Calculated properties

Within r2SCAN+rVV10, C36H34O2 [P-1] is found to have a stiffness coefficient c44 of 17.8 GPa, a stiffness coefficient c55 of 5.8 GPa, a stiffness coefficient c66 of 7.3 GPa, a stiffness coefficient c14 of 3.2 GPa, a stiffness coefficient c15 of -0.1 GPa and a stiffness coefficient c16 of 0.7 GPa.
Within DFT (r2SCAN), the La-Hf-Sn compound LaHfSn [P4/nmm] is found to have an intraband plasma frequency of 2.35 eV, a root-mean-square Fermi velocity of 3.35 ×10⁵ m/s, an interconnect figure of merit ρλ of 32.7 ×10⁻¹⁶ Ω m², a lowest plasma frequency ω_p of 0.87 eV, a maximum Drude plasma frequency of 2.81 eV and a ρλ along the most favorable axis of 23.3 ×10⁻¹⁶ Ω m².
CaZr2S4 [Cmcm] was studied in DFT (r2SCAN), where its number of 4d electrons per zirconium atom in filled states equals 2.9, its number of 3p electrons per sulfur atom in filled states equals 4.8 and its normalized first moment of the occupied S 3p projected density of states about E_F equals -4.61 eV.
Within hybrid DFT (HSE06), iron silver selenide (Fe2AgSe2) [I4/mmm] (constrained to the Fe2TlSe2 lattice) is found to have a magnetization M of 1.31 μB/atom.
Within r2SCAN+rVV10, Ge47Te36Se17 glass (remark: a learned potential made the glass) is found to have a dens. of 5.24 g/cm^3.
BaAg3Zn2 [Cmcm] was studied in DFT (r2SCAN), where its density of states at the Fermi level equals 0.42 per eV per atom.
Within r2SCAN+rVV10, LaInGeSe4 [P21] is found to have a Bader volume averaged over La sites of 22.1 Å³, a Bader volume averaged over In sites of 28.7 Å³, a Bader volume averaged over Ge sites of 14.9 Å³ and a Bader volume averaged over Se sites of 33.3 Å³.
yttrium cobalt germanide (Y3Co2Ge3) [Cmcm] was studied in DFT (r2SCAN), where its phonon free energy F_ph(50 K) equals 29 meV atom⁻¹, its phonon free energy F_ph(100 K) equals 26 meV atom⁻¹, its phonon free energy F_ph(200 K) equals 7 meV atom⁻¹, its phonon free energy F_ph(298 K) equals -23 meV atom⁻¹, its phonon free energy F_ph(600 K) equals -158 meV atom⁻¹ and its phonon free energy F_ph(1000 K) equals -397 meV atom⁻¹.
Within DFT (r2SCAN), BaTi2As2O [P4/mmm] is found to have a log-log slope of magnetic moment versus volume of 2.19 and an incompressibility K of 74.2 GPa.
ZnV3(P2O7)2 [P21/c] was studied in r2SCAN+U, where its m_e* equals 0.73 m_0.
Within DFT (r2SCAN), Sr2(CN2)Cl2 [C2/m] is found to have a m_e* (DOS) of 0.50 m_0, an effective density of states in the conduction band at 300 K of 8.9e+18 per cm³, a CB1–CB2 separation of 0.66 eV, an effective hole mass of 3.8 m_0, a m*_DOS,h of 7.6 m_0 and a valence band effective density of states N_v at 300 K of 5.3e+20 per cm³.
Within DFT (r2SCAN), strontium nickel germanide (SrNi2Ge2) [I4/mmm] is found to have a stiffness coefficient c11 of 167 GPa, a stiffness coefficient c12 of 26.9 GPa, a stiffness coefficient c13 of 47.4 GPa, a stiffness coefficient c33 of 84.8 GPa, a stiffness coefficient c44 of 40.5 GPa and a stiffness coefficient c66 of 27.5 GPa.
the Zr-Al-Sn compound Zr6AlSn [P4/mmm] was studied in DFT (r2SCAN), where its intraband plasma frequency equals 3.02 eV, its root-mean-square Fermi velocity equals 3.04 ×10⁵ m/s, its interconnect figure of merit ρλ equals 18.3 ×10⁻¹⁶ Ω m², its lowest plasma frequency ω_p equals 2.88 eV, its maximum Drude plasma frequency equals 3.10 eV and its ρλ along the most favorable axis equals 17.8 ×10⁻¹⁶ Ω m².
potassium plutonium chloride (K3PuCl6) [R-3] was studied in r2SCAN+rVV10 shifted to the HSE06 gap, where its static refractive index n(0) equals 1.53, its high-frequency dielectric constant ε_∞ equals 2.35, its index of refraction n for 589 nm light equals 1.55, its birefringence Δn at long wavelengths equals 0.006, its birefringence (λ = 589 nm) equals 0.006 and its ν_d equals 56.
Within DFT (r2SCAN), the Ta-Mn compound Ta5Mn [Cmmm] (-4.5% biaxial (001) strain at constant perpendicular cell length) is found to have a mean nearest-neighbor separation of 2.651 Å, a d_min(Ta–first shell) of 2.584 Å and a first-shell Ta bond distance (max.) of 3.213 Å.
Within DFT (r2SCAN), the Hf-Mn-Ru compound Hf3MnRu4 [P4/mmm] is found to have a DOS at E_F with SOC of 0.44 per eV per atom and a cohesive energy per atom with spin-orbit coupling (SOC) of 6.37 eV atom⁻¹.
Within DFT (r2SCAN), Na4Pu3AsS8 [R-3m] is found to have a hole effective mass m_h* in the (001) plane of 49 m_0.
Within DFT (r2SCAN), the Cu-Zn-Al compound Cu2Zn6Al [C2/m] is found to have a real part of the relative permittivity at 633 nm of -15 and an ε″(633 nm) of 27.
the La-Li-Al compound LaLi3Al2 [P6/mmm] was studied in MS-PBEl, where its average volume per atom equals 21.2 Å³ per atom.
Within r2SCAN+U, orthorhombic copper niobate is found to have a shear modulus of 68 GPa and a Young's modulus of 175 GPa.
Within DFT (r2SCAN), the (310) B2 CoBe surface is found to have a WF of 4.34 eV.
RuCuIr2 [Fm-3m] was studied in DFT (PBEsol), where its frequency of the lowest Γ-point optical mode (negative values denote imaginary frequencies) equals 96.55 1/cm.
Within DFT (r2SCAN), Pd5Al2Ge [Pbam] is found to have a V_zz(Al) of 1.70 ×10²¹ V/m², an aluminum electric field gradient (EFG) asymmetry parameter of 0.05, an absolute value of the nuclear quadrupole coupling constant of aluminum of 6.01 MHz, a highest Al NQR frequency of 1.80 MHz, a V_zz(Ge) of 6.47 ×10²¹ V/m² and a germanium electric field gradient (EFG) asymmetry parameter of 0.47.
Within DFT (r2SCAN), scheelite-type LiErF4 is found to have a V_zz(Li) of 0.117 ×10²¹ V/m², a lithium electric field gradient (EFG) asymmetry parameter of 0.00, an absolute value of the nuclear quadrupole coupling constant of lithium of 0.113 MHz, a highest Li NQR frequency of 0.056 MHz, a V_zz(F) of -3.22 ×10²¹ V/m² and a fluorine electric field gradient (EFG) asymmetry parameter of 0.46.
H in an interstitial position in AlSiO3 [P-31m] was studied in DD-RSH-CAM (remark: further charges may be stable), where its ε(1−/1+) − E_v equals 5.01 eV and its E_c − ε(1−/1+) equals 3.76 eV.
HfNbCSn [P63mc] was studied in DFT (LDA), where its average volume per atom equals 15.8 Å³ per atom.
Within r2SCAN + SOC, BaLaCuTeSe2 [Cmcm] (remark: The undoped crystal's own electrons and holes change the coefficient by 10 μV/K or more up to 10¹⁸ per cm³ at 900 K, and the second set's often at heavier doping and lower temperature too. Those values hang on the gap, and on giving electrons and holes the same relaxation time. r2SCAN usually makes a gap too narrow. HSE06 gives these bands a gap of 1.56 eV) is found to have an undoped Seebeck coefficient at 600 K in the density-of-states scattering model of -517 μV K⁻¹ and an undoped Seebeck coefficient at 900 K in the density-of-states scattering model of -482 μV K⁻¹.
alpha-magnesium bismuthide was studied in r2SCAN+rVV10, where its B_0 equals 42 GPa. Measurements on it find a bulk modulus of 37 GPa (trigonal CaAl2Si2-type, 300 K, equation of state fit to powder XRD).
the crystalline Ir3Ti/amorphous HfO2 interface, with 4.5 interfacial O atoms per nm² was studied in DFT (r2SCAN) (remark: a learned potential made the glass; this method failed its lab check), where its eWF equals 4.867 eV.
Within DFT (r2SCAN), titanium niobium carbide (Ti5NbC3) [C2/m] is found to have a principal plasma energy ratio ħω_p,mid/ħω_p,max of 0.93, a solar absorption efficiency of a flat surface of 50 %, a daylight transmittance at a film thickness of 10 nm of 28 %, a −ε′/ε″ (633 nm) of 0.00, a reflectivity at 633 nm of 44 % and a variation of reflectance R with polarisation at 633 nm of 11 points.
Within DFT (r2SCAN), Ca3WO6 [P21/c] is found to have a clamped-ion permittivity ε_∞ computed with the r2SCAN functional of 4.04.
scandium nickel antimonide (ScNiSb) [P63/mmc] was studied in DFT (r2SCAN), where its V_zz(Ni) equals 0.88 ×10²¹ V/m², its nickel electric field gradient (EFG) asymmetry parameter equals 0.00, its absolute value of the nuclear quadrupole coupling constant of nickel equals 3.46 MHz, its highest Ni NQR frequency equals 1.73 MHz, its V_zz(Sb) equals 5.04 ×10²¹ V/m² and its antimony electric field gradient (EFG) asymmetry parameter equals 0.00.